{"compound": "(10-10)-oriented V2W surface", "space_group": "P63/mmc", "system": "4.2 Å film", "method": "r2SCAN meta-GGA", "E_vac − E_F [eV]": 4.36}
{"compound": "(10-11)-oriented Ba3YMnS6 surface", "space_group": "R-3c", "system": "top layer Ba, then S", "method": "r2SCAN+rVV10", "E_vac − E_F [eV]": 3.97}
{"compound": "Sc2HfCu", "system": "thin (110)-oriented layer, about 9 Å thick (on the ordered crystal's own axes), with Ag for the outermost Cu", "method": "HISS", "E_vac − E_F [eV]": 3.38}
{"compound": "gamma''-NbNi3", "space_group": "I4/mmm", "system": "(001) surface, ending in 2 Ni over NbNi", "method": "r2SCAN meta-GGA", "E_vac − E_F [eV]": 4.34}
{"compound": "(111)-oriented L12 triiron aluminide surface", "system": "top layer Fe3Al, then Fe3Al", "method": "r2SCAN meta-GGA", "E_vac − E_F [eV]": 4.77}
{"compound": "(110)-oriented Ta2WC2 surface", "space_group": "I4/mmm", "method": "DFT (PBEsol)", "E_vac − E_F [eV]": 3.93}
{"compound": "PdNb2S6", "space_group": "C2/m", "system": "2D slab, 2 layers", "method": "r2SCAN meta-GGA", "E_vac − E_F [eV]": 5.72}
{"compound": "MgZr2Au3", "system": "thin (101)-oriented layer, about 12 Å thick ({301} on the underlying tetragonal axes), with Hg for the outermost Au", "method": "vdW-DF-C09", "E_vac − E_F [eV]": 3.24}
{"compound": "(001)-oriented Y5Mg4Al surface", "space_group": "P4/mmm", "system": "top layer Y, then Al", "method": "r2SCAN meta-GGA", "E_vac − E_F [eV]": 3.32}
{"compound": "(001)-oriented NiPt3 surface", "space_group": "P4/mmm", "system": "top layer Pt, then Pt and Ni", "method": "r2SCAN meta-GGA", "E_vac − E_F [eV]": 5.78}
{"compound": "Tm6FeSb2", "space_group": "P-62m", "system": "(11-20) surface, ending in Tm over 2 Tm", "method": "r2SCAN+rVV10", "E_vac − E_F [eV]": 3.20}
{"compound": "(001)-oriented Pd3S surface", "space_group": "Cmcm", "system": "top layer Pd2S, then Pd", "method": "r2SCAN meta-GGA", "E_vac − E_F [eV]": 5.40}
{"compound": "BaRhIrO6", "space_group": "P312", "system": "(10-11) surface, ending in 2 O over Ir", "method": "r2SCAN meta-GGA", "E_vac − E_F [eV]": 5.32}
{"compound": "ZrTi2Ni", "space_group": "Cmcm", "system": "(041) surface, no spin", "method": "r2SCAN meta-GGA", "E_vac − E_F [eV]": 3.56}
{"compound": "(12-31)-oriented Ti3Se4 surface", "space_group": "P63/m", "method": "r2SCAN meta-GGA", "E_vac − E_F [eV]": 4.60}
{"compound": "(001)-oriented vanadium surface", "space_group": "Pm-3n", "system": "4.1 Å film", "method": "DFT (PBEsol)", "E_vac − E_F [eV]": 4.41, "measured": "V (Im-3m): work function 4.3 eV"}
{"compound": "Hf3TiS4Se4", "system": "chlorine atom occupying a sulfur lattice site (site 4 of 4) in a sheet, 1 in 12", "method": "DFT (PBEsol)", "remark": "doubtful", "E_vac − E_F [eV]": 5.21}
{"compound": "(0001)-oriented Nb2Cr2C3 surface", "space_group": "R-3m", "method": "r2SCAN+rVV10", "E_vac − E_F [eV]": 4.21}
{"compound": "Hf3Si", "space_group": "Pm-3m", "system": "(111) surface, ending in Hf3Si over Hf3Si", "method": "r2SCAN meta-GGA", "E_vac − E_F [eV]": 4.08}
{"compound": "(011)-oriented HfZr2NiRh2Al3 surface", "space_group": "Amm2", "system": "top layer Al, then ZrNiAl, Al, Rh and Hf", "method": "r2SCAN meta-GGA", "E_vac − E_F [eV]": 4.12}
{"compound": "(010)-oriented Ca3Pd2Sn3 surface", "space_group": "C2/m", "system": "4.6 Å film", "method": "HSE06 hybrid DFT", "E_vac − E_F [eV]": 3.40}
{"compound": "(100)-oriented Y4C5 surface", "space_group": "Pbam", "method": "r2SCAN+rVV10", "E_vac − E_F [eV]": 3.46}
{"compound": "(331)-oriented CaF2-type nickel disilicide surface", "system": "no spin", "method": "r2SCAN meta-GGA", "E_vac − E_F [eV]": 4.80, "measured": "NiSi2 (Fm-3m): work function 5.03 eV"}
{"compound": "(0001)-oriented Sn2Te3 surface", "space_group": "R-3m", "method": "r2SCAN+rVV10", "E_vac − E_F [eV]": 4.94}
{"compound": "(10-11)-oriented NiNb3S6 surface", "space_group": "P6322", "system": "top layer S, then Nb, S, S, Nb, S, S, Nb, S and Ni", "method": "r2SCAN meta-GGA", "E_vac − E_F [eV]": 4.60}
{"compound": "CaPtZnAl2", "space_group": "I4mm", "system": "(100) surface, 10.3 Å film", "method": "DFT-LDA", "E_vac − E_F [eV]": 3.77}
{"compound": "(110)-oriented B2 zirconium cobalt surface", "method": "r2SCAN meta-GGA", "E_vac − E_F [eV]": 3.91}
{"compound": "(101)-oriented Mg2Rh surface", "space_group": "I4/mmm", "system": "top layer Mg, then Rh", "method": "r2SCAN meta-GGA", "E_vac − E_F [eV]": 3.20}
{"compound": "Nd2PdAu2", "space_group": "C2/m", "system": "(100) surface", "method": "r2SCAN meta-GGA", "E_vac − E_F [eV]": 3.49}
{"compound": "ZrTiInC", "space_group": "P63mc", "system": "(10-10) surface", "method": "DFT (PBEsol)", "E_vac − E_F [eV]": 3.91}
{"compound": "(2-1-12)-oriented Ta6CN2 surface", "space_group": "P-31m", "method": "r2SCAN meta-GGA", "E_vac − E_F [eV]": 3.88}
{"compound": "(10-10)-oriented La3BiSe2 surface", "space_group": "P-3m1", "system": "3.8 Å film", "method": "DFT-LDA", "E_vac − E_F [eV]": 4.19}